Computed values

| Compound | Symmetry | System | Method | Remark | Result | experimental value |
|---|---|---|---|---|---|---|
| Cs₃Pb₂PaS₆ | C2/m | - | r2SCAN+rVV10 | - | mean Bader atomic volume of cesium 36.8 Å³; mean Bader atomic volume of lead 25.6 Å³; mean Bader atomic volume of protactinium 19.0 Å³; mean Bader atomic volume of sulfur 31.8 Å³ | - |
| Sr₂RhTeO₆ | C2/m | - | r2SCAN | - | bulk-to-shear modulus ratio 2.47; vl 5.61 km/s; transverse speed of sound 2.87 km/s; mean acoustic wave velocity 3.22 km/s; T_Debye 400 K; minimum lattice thermal conductivity κ_min 1.1 W/(m·K) | - |
| C₅H₃BrN₂Se₂ | P1 | at 4 GPa | optB88-vdW | - | hole conductivity effective mass (directional harmonic mean) 1.114 m_e | - |
| Ag₄Au₇Ga | P1̄ | - | r2SCAN | - | Fermi-level DOS including spin-orbit effects 0.25 per eV per atom | - |
| HfO2 | Pca21 | Mg on Hf's site next to Si on Hf's site | r2SCAN | some electrons of Mg_Hf–Si_Hf(-4) may be the host's own; Mg_Hf–Si_Hf(-4) may not be converged | binding energy Eb (energy cost of separating the pair) for Mg_Hf⁻² + Si_Hf⁻² ⇌ (Mg_Hf-Si_Hf)⁻⁴ -0.24 eV | - |
| Ca₃SbP | C2/m | - | r2SCAN+rVV10 | - | DOS effective mass md* of the conduction band 1.9 m_e; effective density of states in the conduction band at room temperature 6.3e+19 per cm³; spacing of the two lowest CBs 0.29 eV; effective mass of holes 0.36 m_e; valence-band density-of-states effective mass 0.42 m_e; effective valence band density of states (300 K) 6.8e+18 per cm³ | - |
| Ra₂RuF₈ | C2/m | - | r2SCAN | - | convex hull distance ΔE_hull 47 meV/atom; cohesive energy 4.65 eV per atom; density 5.51 g/cm³; formation energy E_f calculated with spin–orbit coupling (SOC) -3.168 eV per atom | - |
| Ca2CrTiO6 | P21/c | - | r2SCAN+U | - | mh* (∥ b) 3.2 m_e; effective mass of holes at 2° to the a-axis 3.4 m_e; hole effective mass at 2° from the c* axis 37 m_e | - |
| Rb₂MnGeCl₆ | Fm3̄m | - | r2SCAN+U+rVV10 | - | computed direct gap Eg^dir 2.94 eV | - |
| LaSc5Zn6 | Immm | - | r2SCAN | - | total magnetic moment per atom 0.1 μB/atom | - |
| CsCuS₄ | P2₁2₁2₁ | - | r2SCAN+rVV10 | - | Cs root mean square displacement (1D RMSD) at 298 K 0.158 Å; Cu root mean square displacement (1D RMSD) at 298 K 0.135 Å; S root mean square displacement (1D RMSD) at 298 K 0.132 Å | - |
| coesite (SiO2) | C2/c | -1% biaxial strain in the (010) plane | r2SCAN | without LO-TO splitting | highest phonon wavenumber at q = 0 (without LO–TO splitting) 1235 cm-1 | unstrained SiO2 (P42/mnm): highest zone-centre phonon 966.2 cm⁻¹ (Raman) |
| Na2HgO2 | I4/mmm | La on Hg's site | r2SCAN with HSE06 band edges | further charges may be stable | N_unpaired (q = +1) 0.00; N_unpaired (q = 0) 1 | - |
| SmTiO2N | Pmn21 | - | r2SCAN | - | bulk elastic modulus 186 GPa | - |
| LuCu2O4 | C2/c | at 600 K | r2SCAN | - | κ_lat 6.5 W/(m·K); lattice thermal conductivity κl in the absence of isotopic disorder 6.5 W/(m·K); lattice thermal conductivity of a polycrystal with 100 nm grains 4.4 W/(m·K); thermal diffusivity of the lattice 1.8 mm²/s; constant-volume heat capacity 3.67 MJ/(m³ K); heat-capacity-weighted anharmonic linewidth-to-frequency ratio in percent 2.2 | - |
| Ti₃WAl₂C₂ | P3m1 | Mo-on-Ti substitution (MoTi) (site 2 of 3), on 1 of 12 sublattice sites | MACE-MPA-0 (machine-learned potential) | - | ΔE_sub 0.9 eV | - |
| AlB2-type YB₂ | - | - | vdW-DF2 | - | N(E) within ~0.4 eV of EF 0.331 states/eV per atom | - |
| WO3 | Pnma | - | r2SCAN + SOC | The undoped crystal's own electrons and holes change the coefficient by 10 μV/K or more up to 10¹⁹ per cm³ at 900 K, and the second set's often at heavier doping and lower temperature too. Those values hang on the gap, and on giving electrons and holes the same relaxation time. r2SCAN usually makes a gap too narrow. HSE06 gives these bands a gap of 1.95 eV | Seebeck coefficient S of the undoped material at 900 K -613 μV K⁻¹ | - |
| CTe₂ | P4₂/mnm | at 0.5 GPa | TM | - | computed Eg^dir 0.955 eV | - |
| Ti2AlC MAX phase | P63/mmc | - | r2SCAN | without LO-TO splitting | highest phonon wavenumber at q = 0 (without LO–TO splitting) 650 cm-1 | - |
| BiGa₂IrO₈ | Cmmm | - | HSE06 | - | largest absolute integrated magnetization in any Ir atomic sphere 0.88 μB; largest absolute integrated magnetization in any O atomic sphere 0.17 μB | - |
| CrPd3Au12 | P4/mmm | - | r2SCAN | - | 3d-projected local density of states at the Fermi level per eV per chromium atom 0.40; 4d-projected local density of states at the Fermi level per eV per palladium atom 0.23; 5d-projected local density of states at the Fermi level per eV per gold atom 0.14 | - |
| PtIrNi2Al4 | Pmm2 | - | MACE-MPA-0 (machine-learned potential) | - | cell volume per atom 13 Å³ per atom | - |
| NaCl-type GaTe | - | - | r2SCAN | - | formation energy of the most stable exchange antisite pair 1.44 eV | - |